- Mo3NbTa4 (Pmmm): DFT (r2SCAN) incompressibility 224 GPa
- Zn6Se5O (P31m): DFT (PBEsol) incompressibility 73 GPa
- PtRh2Nb (P4/mmm): DFT (r2SCAN) incompressibility 276 GPa
- Co2VSi3 (P-4m2): PET-OMat-S (machine-learned potential) incompressibility 164 GPa
- VDyO4 (I41/amd): B3LYP incompressibility 134 GPa [lab value: bulk modulus 118 GPa (powder, high-pressure X-ray diffraction in boron nitride)]
- Fe4Ni3PtSi16 (P-4m2): DFT (r2SCAN) incompressibility 188 GPa
- YB (P63/mmc): DFT (LDA) incompressibility 85 GPa
- Sc6P2TeSe3 (C2/m): DFT (r2SCAN) incompressibility 84 GPa
- Ta2Mn3S8 (Pbam): DFT (r2SCAN) incompressibility 29 GPa
- Zn3Pt5 (R-3m): PET-MAD-S 1.6 (machine-learned potential) incompressibility 188 GPa
- W3NbTa2 (Cmmm): DFT (r2SCAN) incompressibility 252 GPa
- Al4SeS3 (Cm): rVV10 incompressibility 34 GPa